Computed values

XA-type Fe$_{2}$CoSi by HSE06 (remark: doubtful: the run may have ended in a false, metastable or unconverged electronic or spin state) → net magnetization 1.51 μB/atom; vs measured: saturation moment per atom 1.3 μB (polycrystal, 1.8 K, SQUID magnetometry)
Ta$_{2}$MoO$_{6}$ (No. 162) by r2SCAN+U (remark: without LO-TO splitting) → maximum zone-center phonon frequency (no LO-TO splitting) 714 1/cm
Mg$_{2}$ScPd$_{2}$ (No. 164) by PBEsol → elastic tensor component C$_{33}$ 126.6 GPa, elastic tensor component C$_{44}$ 33.08 GPa, Poisson's ratio (Voigt–Reuss–Hill average) 0.329, polycrystalline longitudinal sound velocity 4.857 km s⁻¹, S-wave velocity of the polycrystalline material 2.450 km s⁻¹, θ$_{D}$ from the mean sound velocity 305.7 K
Cs$_{3}$Cd$_{2}$Br$_{2}$Cl$_{5}$ (No. 139) by r2SCAN+rVV10 → distance between the nearest cadmium and chlorine atoms 2.63 angstrom, distance between the nearest cadmium and bromine atoms 2.71 angstrom, distance between the nearest cesium and chlorine atoms 3.55 angstrom
Ga2AlCrSe6 (C2/c) by r2SCAN → electron effective mass 1.90 mₑ
pyrochlore yttrium dititanate, Ti 2p photoelectron line, reference: titanium, in space group 194 by r2SCAN → core-electron binding energy (CEBE) measured from the VB top 455.35 eV, XPS chemical shift 1.55 eV, initial-state BE shift -0.25 eV, final-state part of the XPS binding energy shift 1.80 eV
MgZnO$_{2}$ (No. 12), at 10 GPa by PBEsol → atomic volume 9.1 Å³ per atom
diamond cubic silicon, on the r2SCAN structure by G0W0@r2SCAN → calculated E$_{gap}$ 1.33 eV; vs measured: band gap 1.12 eV (diamond structure)
Pnma LaBO3(011) on P42/mnm SnO2(101) by r2SCAN+rVV10 with HSE06 band edges → valence-band offset (LaBO$_{3}$ minus SnO$_{2}$) 0.301 eV, conduction-band offset (LaBO$_{3}$ minus SnO$_{2}$) 4.18 eV
BiSbTe3 (R3m), Bi vacancy, in the growth that favours it most by r2SCAN+rVV10 with HSE06 band edges (remark: further charges may be stable) → ΔE$_{f}$(q = +1) with the Fermi energy at the VBM 0.98 eV, ΔE$_{f}$(q = -3) with the Fermi energy at the VBM 1.22 eV
In3TeSeS2 (P-1), ordered P-1 structure with 80% unlike-atom pairs by PBEsol → calculated E$_{gap}$ 0.00 eV
Mn$_{4}$Pd$_{5}$Ag (No. 123), Fe substituting for Mn (next to 1 Ag, 5 Mn and 8 Pd), 12.5% Fe by PBEsol+DMFT (remark: not the ground state) → highest long-lived on-site d-electron moment in the paramagnetic (PM) phase 4.070 Bohr magnetons, largest equal-time local magnetic moment of any d shell 4.144 Bohr magnetons
CsBaBiCl$_{6}$ (No. 163) by r2SCAN+rVV10 → hull distance 97 meV per atom, atomisation energy per atom 3.53 eV/atom, mass per unit volume 3.32 g/cm3, formation energy with SOC -1.985 eV/atom
RbLiSnSe3 (P21/m) by r2SCAN+rVV10 → effective hole mass parallel to b 0.38 mₑ, hole effective mass along a direction 2° from [101] 2.3 mₑ, hole effective mass along a direction 2° from [10$\bar{1}$] 16 mₑ
HfSe3 on PtSe2 by r2SCAN+rVV10 → interface binding energy 16.13 meV Å⁻², interfacial distance 3.481 angstrom, interfacial dipole shift -0.109 eV
TlAg$_{3}$MnSe$_{4}$ (No. 215) by r2SCAN+rVV10 → unscreened Drude plasma energy 1.94 eV, position of the lowest plasmon resonance 12.68 eV, α$_{s}$ (opaque sample) 74 %, daylight transmission at 10 nm thickness 76 %, mean imaginary part of the interband dielectric function from 800 to 2500 nm 5.8
AlV/a-ZrO$_{2}$ gate stack by r2SCAN (remark: a learned potential made the glass; this method failed a lab check: effective work function on HfO₂) → WF_eff 3.83 eV
Hg11Ga4As4Br16 (C2/m) by r2SCAN+rVV10 → Hg 5d orbital occupancy per atom 9.9, DOS-weighted average of E − E$_{VBM}$ over occupied Hg 5d states -6.15 eV, Ga 4s orbital occupancy per atom 1.0, DOS-weighted average of E − E$_{VBM}$ over occupied Ga 4s states -7.95 eV, Ga 4p orbital occupancy per atom 1.7, As 4s orbital occupancy per atom 1.8
K2Ni2US4 (C2/m) by r2SCAN → degree of spin polarisation at the Fermi energy -96 %
Cs$_{4}$Mg$_{3}$H$_{10}$ (No. 64), Mg self-interstitial by r2SCAN with HSE06 band edges (remark: further charges may be stable) → (+/2+) defect level above the top of the valence band 2.61 eV, (+/2+) defect level below the bottom of the conduction band 1.66 eV, (0/+) defect level above the top of the valence band 3.05 eV, donor ionization energy (0/+) 1.22 eV
ScOCl (Pmmn), (001) surface, ending in Cl over Sc, from the bulk band edges by r2SCAN+rVV10 → surface ionization potential (IP) 8.66 eV
SmTbEr2N4 (P2/m) by r2SCAN → energy spacing of the two uppermost valence bands 0.00 eV
C$_{10}$H$_{6}$Br$_{2}$ (No. 62) by r2SCAN+rVV10 → energy spacing of the two uppermost valence bands 0.00 eV
LaY$_{0.25}$Pd$_{0.75}$O$_{3}$ (No. 62), substitutionally disordered alloy by r2SCAN → average magnitude of the local Pd spin moment (atomic spheres) 0.20 Bohr magnetons